DFT results

SrRh2P2 (I4/mmm)
functional: r2SCAN
formation energy: -1.05 eV per atom

Ba2Co2O5 (I4/mmm)
functional: r2SCAN
formation energy: -1.94 eV per atom

Al3NSb2 (I-4m2)
functional: PBEsol
formation energy: -0.11 eV per atom

Cs2TlCrCl6 (Fm-3m)
functional: r²SCAN+U+rVV10
formation energy: -1.78 eV per atom

BaPt3Al2 (P6/mmm)
functional: r2SCAN
formation energy: -1.03 eV per atom

HfTa8 (I4/mmm)
functional: r2SCAN
formation energy: 0.04 eV per atom

LuScAl2O6 (P31m), non-spin-polarized
functional: r2SCAN
formation energy: -3.56 eV per atom

Li3IrAl4 (R3m)
functional: r2SCAN
formation energy: -0.47 eV per atom

Zr3O4TeS (P4/nmm)
functional: r²SCAN+rVV10
formation energy: -3.00 eV per atom

GdMgZn (P-62m)
functional: PBE
formation energy: -0.28 eV per atom

Rb(AsF3)(BF4) (P2_13)
functional: r2SCAN
formation energy: -2.84 eV per atom

NiVCl6 (P312)
functional: r²SCAN+U
formation energy: -1.14 eV per atom

LiCuBeSe2 (P-4m2)
functional: r2SCAN
formation energy: -0.72 eV per atom

YRh2Zn3 (Cmm2)
functional: PBEsol
formation energy: -0.52 eV per atom

Pb2BiVO6 (Cmc2_1)
functional: r2SCAN
formation energy: -1.81 eV per atom

AlB2-type TiB2 (P6/mmm)
functional: PBEsol
formation energy: -1.13 eV per atom
experiment: formation enthalpy = -323.6 kJ/mol (298 K, oxygen bomb calorimetry)

TaNbCN (P3m1)
functional: PBEsol
formation energy: -0.71 eV per atom

NaNbSe2 (P6_3/mmc)
functional: PBE
formation energy: -1.02 eV per atom

Ni3P (R3)
functional: r2SCAN
formation energy: -0.33 eV per atom
experiment: Ni3P (I-4): formation enthalpy = -52.4 kcal/mol (298 K)

thortveitite (Sc2Si2O7)
functional: PBE
formation energy: -3.17 eV per atom

K2MgTiO4 (P2/m)
functional: HSE06
formation energy: -2.42 eV per atom

LiCN (P6_3mc)
functional: r2SCAN
formation energy: -0.32 eV per atom
experiment: LiCN (Pnma): formation enthalpy = -121 kJ/mol

FeSeBr7 (Pc)
functional: r²SCAN+rVV10
formation energy: -0.39 eV per atom

Cs2TiCl6 (Fm-3m)
functional: HSEsol
formation energy: -2.04 eV per atom
experiment: formation enthalpy = -1797 kJ/mol